First-principles data

Compound; Space group; Functional; Remark; Result; experimental value
Pr3Si2S8Cl; C2/c, monoclinic; HSE06; 4f levels left out; theoretical minimum direct band gap 3.77 eV; -
C5H6NO7V3; P21, monoclinic; HSE06; -; theoretical minimum direct band gap 3.05 eV; -
Cu2ZnGeTeS3; P1; HSE06; -; theoretical minimum direct band gap 1.52 eV; -
LiSrNiF6; P-31c; r2SCAN+U; -; theoretical minimum direct band gap 1.98 eV; -
CsAg2Sc3Se6; C2/m, monoclinic; HSE06; -; "theoretical minimum direct band gap 1.97 eV; theoretical electronic band gap Eg with SOC included 1.70 eV; theoretical spin-orbit-corrected direct band-gap energy 1.93 eV"; -
rutile germanium(IV) oxide; P42/mnm, tetragonal; HSE06+D3; -; theoretical minimum direct band gap 4.04 eV; band gap 4.68 eV (rutile, 10 K, optical absorption)
dilanthanum triselenide; R-3c, rhombohedral; HSE06; -; "theoretical minimum direct band gap 3.22 eV; theoretical electronic band gap Eg with SOC included 3.04 eV"; La2Se3 (I-43d): band gap 2.3 eV
ZnTa2N4; P41212, tetragonal; r²SCAN; -; theoretical minimum direct band gap 0.87 eV; -
CdIr2S4; Fd-3m, cubic; HSE06; -; "theoretical minimum direct band gap 2.21 eV; theoretical electronic band gap Eg with SOC included 2.14 eV; theoretical spin-orbit-corrected direct band-gap energy 2.17 eV"; -
KSc5S8; C2/m, monoclinic; HSE06; -; "theoretical minimum direct band gap 2.70 eV; theoretical electronic band gap Eg with SOC included 2.51 eV"; -
NaUTiS4; Imma, orthorhombic; HSE06; -; theoretical minimum direct band gap 1.70 eV; -
C8H12CdN8O4; P21/c, monoclinic; HSE06; -; "theoretical minimum direct band gap 4.44 eV; theoretical electronic band gap Eg with SOC included 4.03 eV"; -
Pr(HSeO3)(SeO3); Pca21, orthorhombic; r2SCAN+rVV10; 4f levels left out; theoretical minimum direct band gap 4.14 eV; -
K2MgH4; I4/mmm, tetragonal; HSE06; -; "theoretical minimum direct band gap 4.92 eV; theoretical electronic band gap Eg with SOC included 4.51 eV"; -
PbLaO2(NO3); Cm, monoclinic; HSE06; -; "theoretical minimum direct band gap 3.47 eV; theoretical electronic band gap Eg with SOC included 3.37 eV; theoretical spin-orbit-corrected direct band-gap energy 3.49 eV"; -
pyrochlore Lu2Ru2O7; -; HSE06; -; theoretical minimum direct band gap 1.77 eV; -